Computed values

Within MACE-MPA-0 (machine-learned potential), NbTiO4 (Pmn21) is found to have an average volume per atom of 11.5 Å^3/atom.

InO(OH) (Pmn2$_1$) was studied in r2SCAN+rVV10, where its average volume per atom equals 9.9 Å^3/atom. When it is measured, the volume is 9.80 Å³/atom (diffraction).

Within DFT-r2SCAN, Li2BaPt2 (P4/mmm) is found to have an average volume per atom of 20.6 Å^3/atom.

Within DFT-PBEsol, the magnesium nitride Mg$_3$N (P6$_3$22) is found to have an average volume per atom of 16.1 Å^3/atom.